DFT results

According to r2SCAN+D3(BJ), C6H14N2Te10 (P-1) has a calculated E_g (direct) of 1.093 eV.

At the r²SCAN level, Al3AsSb2 (P3m1) (at 0.5 GPa) shows a calculated E_g (direct) of 0.853 eV.

According to GW (G0W0 from r2SCAN), pyrite-type GeN2 has a calculated E_g (direct) of 4.655 eV and an optical transition energy (median) of 10.18 eV.

At the HISS level, the (10-10) surface plane of NiAs-type BaO (P6_3/mmc) (thickness t = 13.0 Å) shows a calculated E_g (direct) of 2.208 eV. When bulk BaO (NaCl type, Fm-3m) is measured, the smallest direct gap is 3.98 eV (single crystal, 2 K, direct gap at X point).

At the PBEsol level, Ca2CdMgP4Sr2 (Cm) shows a calculated E_g (direct) of 1.290 eV.

According to BEEF-vdW, BrClO4Pb2Sb2 (Amm2) (+0.8% axial strain in the [001] direction) has a calculated E_g (direct) of 2.113 eV.

According to DSH, SiO2 (Pna21) has a calculated E_g (direct) of 10.89 eV. In experiments on SiO2 (P42/mnm), the optical gap is 8.75 eV (single crystal, 290 K, optical absorption threshold).

According to PBEsol, chalcopyrite As2GeMg has a calculated E_g (direct) of 0.679 eV.